We ran r²SCAN+rVV10 on In2TeSe4 (I4/m) and found that its mean atomic volume is 28.5 Å^3/atom. We ran r²SCAN+U on cobalt(II) carbonate (R-3c) and found that its mean atomic volume is 9.4 Å^3/atom. Experimentally, CoCO3 (R-3c) has a volume of 9.37 Å³/atom (diffraction). We ran DFT-PBEsol on In2Al6P5As3 (P3m1) and found that its mean atomic volume is 22.5 Å^3/atom. When TlMg8Sc15O32 (R-3m) (no spin) is calculated with r²SCAN0, the mean atomic volume is 11.9 Å^3/atom. We ran PET-OMat-S (machine-learned potential) on InGa2N3 (Imm2) and found that its mean atomic volume is 13.1 Å^3/atom. We ran DFT-r2SCAN on Ti3Co2RuSi3 (Amm2) and found that its mean atomic volume is 13.2 Å^3/atom. When RaYCuFeO5 (P4mm) is calculated with r²SCAN+U, the mean atomic volume is 13.3 Å^3/atom. When Cd31SiSe24S8 (Cm) is calculated with HSEsol, the mean atomic volume is 27.1 Å^3/atom. We ran DFT-r2SCAN on ZrTi3Si3Ge (Pm) and found that its mean atomic volume is 15.8 Å^3/atom. When Sc2InAlN4 (P3m1) is calculated with DFT-PBEsol, the mean atomic volume is 13.5 Å^3/atom. When SrGaAlSe4 (P4/nbm) is calculated with DFT-r2SCAN, the mean atomic volume is 27.1 Å^3/atom. When LaGdO2 (R-3m) is calculated with DFT-r2SCAN, the mean atomic volume is 15.9 Å^3/atom. We ran r²SCAN+rVV10 on Th2Ga2Te (R-3m) and found that its mean atomic volume is 25.9 Å^3/atom. We ran r²SCAN+rVV10 on SrTeSe2 (Pmn2_1) and found that its mean atomic volume is 31.4 Å^3/atom. When Co2CuPtPd2Si6 (Pm) is calculated with MACE-MPA-0 (machine-learned potential) (remark: doubtful: the cells may differ in a second way, such as a distortion that only some of them made, so their differences needn't come from the stated change), the mean atomic volume is 14.4 Å^3/atom. We ran r²SCAN+U on CrP3O9 (Cc) and found that its mean atomic volume is 12.2 Å^3/atom. As measured, it has a volume of 11.93 Å³/atom (diffraction). When Sc3TiCo16Au4 (P-43m) is calculated with SevenNet-0 (machine-learned potential), the mean atomic volume is 13.4 Å^3/atom. When chalcopyrite cadmium germanium arsenide (I-42d) is calculated with MS2, the mean atomic volume is 24.8 Å^3/atom. We ran DFT-r2SCAN on margarosanite (Ca2PbSi3O9) and found that its mean atomic volume is 13.1 Å^3/atom. As measured, it has a volume of 13.24 Å³/atom (diffraction). When Sr3PbO4 (Pm-3m) is calculated with DFT-r2SCAN, the mean atomic volume is 17.3 Å^3/atom. We ran DFT-r2SCAN on α-Ga4GeO8 (C2/m) and found that its mean atomic volume is 10.8 Å^3/atom. In experiments on Ga4GeO8 (C2/m), the volume is 10.84 Å³/atom (diffraction). When Al2NP (Pmn21) (at 12 GPa) is calculated with MS2, the mean atomic volume is 13.4 Å^3/atom. We ran DFT-r2SCAN on Ag5SbS4Br2 (Amm2) and found that its mean atomic volume is 24.1 Å^3/atom. When La4Ni6Al23 (C2/m) is calculated with DFT-r2SCAN, the mean atomic volume is 17.1 Å^3/atom. When Li3ZnGaS4 (Cm) (spin-unpolarized) is calculated with DFT-r2SCAN, the mean atomic volume is 18.6 Å^3/atom. When CsPb(BF4)3 (Cm) is calculated with DFT-r2SCAN, the mean atomic volume is 16.2 Å^3/atom. When Sr8SbP4 (C2/m) is calculated with r²SCAN+rVV10, the mean atomic volume is 40.8 Å^3/atom. We ran DFT-PBEsol on YOs2Al2B (P4/mmm) and found that its mean atomic volume is 15.7 Å^3/atom. When Ti3ZnO (Cmcm) is calculated with DFT-r2SCAN, the mean atomic volume is 13.4 Å^3/atom. We ran DFT-r2SCAN on Cu5Au6Al (P2/m) and found that its mean atomic volume is 14.7 Å^3/atom. We ran N12 on SrMg2H6 (P4/mmm) (at 8 GPa) and found that its mean atomic volume is 10.6 Å^3/atom. We ran AM05 on LaAuZnSb2 (P3m1) and found that its mean atomic volume is 27.4 Å^3/atom.